{"compound": "wurtzite InAs", "space_group": "P63mc", "system": "-4.5% biaxial strain in the (0001) plane, other dimensions held", "experimental value": "InAs (wurtzite, P63mc): band gap 0.44 eV (nanostructure, 300 K, polarized photocurrent spectroscopy)", "method": "HSE", "calculated direct gap Eg,dir [eV]": 0.266}
{"compound": "CsCl-type cobalt aluminide", "system": "+2% [001] uniaxial strain, lateral dimensions fixed", "method": "GGA-PBEsol", "mean density of states in a window of roughly ±0.2 eV centred on EF [states/eV per atom]": 0.427, "polarization-averaged intraband plasma energy [eV]": 3.995, "in-plane Drude plasma frequency [eV]": 3.898, "unscreened plasma frequency along c [eV]": 4.183, "directionally averaged resistivity–mean free path product [10⁻¹⁶ Ω m²]": 16.74, "product of resistivity and electron mean free path in the ab plane [10⁻¹⁶ Ω m²]": 18.56}
{"compound": "SrIn₄P₂", "space_group": "R-3m, no. 166", "system": "with the lattice vectors of Li₄SrP₂", "method": "GGA-PBEsol", "avg. NN distance rNN [Å]": 2.617, "average distance from the In site to its first coordination shell [Å]": 2.838}
{"compound": "Mo₂TaCN₂", "space_group": "P-6m2, no. 187", "method": "PET-OMAD-S (machine-learned potential)", "formation enthalpy [eV atom⁻¹]": -0.74}
{"compound": "β-mercury sulfide", "experimental value": "HgS (cinnabar, P3121): longitudinal speed of sound 2.4 km/s, transverse speed of sound 1.27 km/s; HgS (phase not stated): Debye temperature 152 K (calorimetric, extrapolated to 0 K)", "method": "GGA-PBEsol", "vL (polycrystal) [km s⁻¹]": 3.279, "aggregate shear-wave velocity VS [km s⁻¹]": 1.449, "Debye temperature from elastic constants [K]": 165.3}
{"compound": "Cs2Pb3S4", "space_group": "C2/c", "method": "HSE", "calculated lowest direct bandgap [eV]": 2.20}
{"compound": "Pb₂OS", "space_group": "P2₁/m, no. 11", "method": "derived from perturbation theory for the dielectric response (r2SCAN)", "in-plane birefringence Δn": 0.206}
{"compound": "Sb5As3O12", "space_group": "P1", "method": "GGA-PBE", "magnetic moment [Bohr magnetons per atom]": 0.00}
{"compound": "Pd₂LuBaP₂", "space_group": "P6₃/mmc, no. 194", "method": "r²SCAN", "solar absorptivity of a planar surface [%]": 54, "Q_LSP (−ε′/ε″) at 633 nm": 0.00, "reflectance R at λ = 633 nm [%]": 40, "daylight transmittance at a film thickness of 10 nm [%]": 34, "reflectivity difference ΔR between polarisations at λ = 633 nm [points]": 0, "middle principal plasma frequency normalised by the highest": 1}
{"compound": "NaYF4", "space_group": "Pmn21", "experimental value": "NaYF4 (β, fluorite structure, Fm-3m): density 3.87 g/cm³ (298 K)", "method": "GGA-PBE", "crystallographic density Dx [g cm⁻³]": 3.94, "signed distance to the hull of all other phases (positive above) [meV/atom]": 18, "cohesive energy per atom [eV atom⁻¹]": 5.32}
{"compound": "Cs2AlBrF4", "space_group": "P4/mmm", "method": "r2SCAN+rVV10", "crystallographic density Dx [g cm⁻³]": 4.75, "signed distance to the hull of all other phases (positive above) [meV/atom]": 36, "cohesive energy per atom [eV atom⁻¹]": 4.55}
{"compound": "Hf₃GeO₈", "space_group": "I-42m, no. 121", "method": "r²SCAN", "EST (hole) [eV]": 0.49, "single-particle level of the hole polaron measured from the VBM [eV]": 1.81}
{"compound": "La2OsAl3", "space_group": "R-3m", "method": "r²SCAN", "volume [Å3/atom]": 20.7}
{"compound": "Al₃PtPd₃Si", "space_group": "R3, no. 146", "method": "phonons alone in PBEsol, at 300 K", "300 K mean free path of conduction electrons [nm]": 11.3}
{"compound": "lead magnesium tungstate (Pb₂MgWO₆)", "space_group": "Fm-3m, no. 225", "method": "DFT-LDA", "harmonic mean of the directional hole effective masses [m0]": 0.432}
{"compound": "ScBeZn", "space_group": "Imma", "method": "PBEsol with the coupling to phonons", "electronic specific heat coefficient γ [mJ/(mol K²)]": 7.71}